[PBEsol+DMFT at 600 K, paramagnetic] CaYRu2O6 in Amm2, double counting: following, kelvin: 600: DMFT bandgap Eg in the PM phase = 0.0 eV, DFT+DMFT mass enhancement factor = 2.7, DMFT Sommerfeld coefficient Cel/T per formula unit = 53.8 mJ/(mol K²), largest long-lived local moment of the paramagnet along a single axis from dynamical mean-field theory = 1.1 Bohr magnetons, largest single-axis instantaneous local moment from dynamical mean-field theory = 1.67 Bohr magnetons
[r2SCAN] Mn2HgSb2 in I4/mmm: maximum atomic magnetic moment μ_max = 4.16 Bohr magnetons, spontaneous magnetization = 0.00 T, magnetic energy difference ΔE = E_other − EFM (lowest-energy other order) = -286 meV per magnetic atom
[r2SCAN] TiTaCN in P4/mmm: DOS within ~0.2 eV of EF = 0.334 states/eV per atom, mean Fermi velocity ⟨vF⟩ = 8.215 10⁵ m/s, polycrystalline shear modulus in the Voigt-Reuss-Hill approximation = 206.3 GPa, Young's modulus (Voigt–Reuss–Hill average) = 508.5 GPa, C11 = 568.7 GPa, C12 = 232.9 GPa
[r2SCAN] NaBa4Sb3O12 in Im-3m: net spin moment = 0.0 μB per atom
[r2SCAN] Cd(N3)2 (cadmium azide) in R-3m: mean atomic volume = 14 A^3/atom
[r2SCAN+U] V2MoO6 in P2_1/c: maximum atomic magnetic moment μ_max = 1.03 Bohr magnetons, spontaneous magnetization = 0.50 T, magnetic energy difference ΔE = E_other − EFM (lowest-energy other order) = 11 meV per magnetic atom
[MEAM (force field)] wurtzite AlN in P63mc, +2% uniaxial strain along [11-20]: strain-induced change in total energy = 1.695 meV per atom, applied uniaxial stress (σ > 0 for tension) = 2.064 GPa
[AM05] AlGa2As2Sb in P1: directional harmonic mean hole mass ⟨1/mh*⟩⁻¹ = 0.094 m_e, ΔE_mix vs. Imm2 Ga3As2Sb and Imm2 Al3As2Sb = 5.058 meV per atom
[r2SCAN] PbSc2Se4 in Pnma: electronic dielectric constant = 10.04
[PBEsol+D3] hexagonal lithium phosphide in P6_3/mmc: minimum optical phonon frequency ω_min at the Γ point (imaginary modes negative) = 127.6 1/cm
[r2SCAN] WAl3 in I4/mmm: E_form = -0.1 eV atom⁻¹
[r2SCAN] LuNpN2 in R-3m: theoretical density = 12.85 g cm⁻³, cohesive energy (E_coh) = 6.35 eV atom⁻¹
[r2SCAN] Be3SiO5 in P2_1: theoretical density = 2.93 g cm⁻³, energy relative to competing phases = 110 meV per atom, cohesive energy (E_coh) = 6.26 eV atom⁻¹
[r2SCAN] Lu2AlBi3 in P6_3/mcm: E_form = -0.5 eV atom⁻¹
[VASP (PBEsol with hybrid band edges)] Ga-doped Si (10^17.5 cm⁻³) grown at 1100 °C: decimal logarithm of the hole number density per cubic centimetre = 17.44, acceptor ionization energy EA = 0.0431 eV
[HSE06+D3] HgBr2 (mercuric bromide) in P4_2/nmc: computed minimum direct band gap = 2.43 eV, theoretical density = 6.23 g cm⁻³, energy relative to competing phases = 24 meV per atom [observed: HgBr2 (Cmc21): band gap = 3.5 eV, density = 5.92 g/cm³ (specific gravity)]
[PBE] RbI2Cl in Pnma: mean atomic volume = 43 A^3/atom
[EAM (force field)] PtAuCu6 in Fm-3m: mean atomic volume = 12 A^3/atom
[HSE06 with spin-orbit coupling] PbHg2SeS2 in R3m: HSE06 spin splitting at the conduction band minimum = 0.000 meV, HSE06+SOC band gap = 1.03 eV, VBM spin splitting (HSE06) = 91 meV, HSE06 Rashba coefficient αR at the CBM = 0.04 eV Å, direct–fundamental bandgap difference ΔEg in HSE06 with SOC = 0.17 eV, valley splitting at the valence band maximum (HSE06) = 91 meV
[PBEsol] B3 aluminum arsenide, (111)-plane biaxial strain: +1% (remark: without LO-TO splitting): ω_max(Γ) = 350 1/cm [observed: unstrained AlAs (zinc blende, F-43m): highest zone-centre phonon = 363 cm⁻¹ (Raman)]
[r2SCAN+D4] (C4H8O2)(C2I4) in P-1: theoretical density = 3.10 g cm⁻³, energy relative to competing phases = 334 meV per atom
[r2SCAN+D4] Si2H4O(OH)F in P1: net spin moment = 0.0 μB per atom
[HSE06] LiLu2NbO6 in R3: computed minimum direct band gap = 5.40 eV, theoretical density = 7.35 g cm⁻³, energy relative to competing phases = 97 meV per atom
[r2SCAN+rVV10] Cs2SnI4Br2 in I4/mmm: theoretical density = 4.76 g cm⁻³, energy relative to competing phases = 9 meV per atom, cohesive energy (E_coh) = 2.73 eV atom⁻¹
[r2SCAN+U] Rb2NaMn3F12 in P-1: mean atomic volume = 15 A^3/atom
[r2SCAN+rVV10] Ba3LaAcSb2Se3 in R3m: theoretical density = 5.71 g cm⁻³, cohesive energy (E_coh) = 4.84 eV atom⁻¹
[r2SCAN] Sr2LuF7 in I4mm: computed energy gap = 6.8 eV
[r2SCAN+rVV10] Mn2NCl in Pna21: net spin moment = 0.0 μB per atom
[r2SCAN] Zr2BiAs in P63/mmc: theoretical density = 8.37 g cm⁻³, energy relative to competing phases = -64 meV per atom, cohesive energy (E_coh) = 5.10 eV atom⁻¹, N(EF) = 0.28 per eV per atom
[PBEsol] TaP (tantalum phosphide) in I4_1md: polycrystalline shear modulus in the Voigt-Reuss-Hill approximation = 121.8 GPa, Young's modulus (Voigt–Reuss–Hill average) = 308.5 GPa, C11 = 370.4 GPa, C12 = 184.0 GPa, C13 = 146.8 GPa, C33 = 302.6 GPa
[r2SCAN+rVV10] TlAgO2 in R-3m: mean atomic volume = 16 A^3/atom
[a hybrid's calculation of manganese's light (HSE06 ΔSCF on r2SCAN+U's structure, scaled to measurement)] Mg2ZnCl6 in P-31m: luminescence energy of divalent manganese = 1.88 eV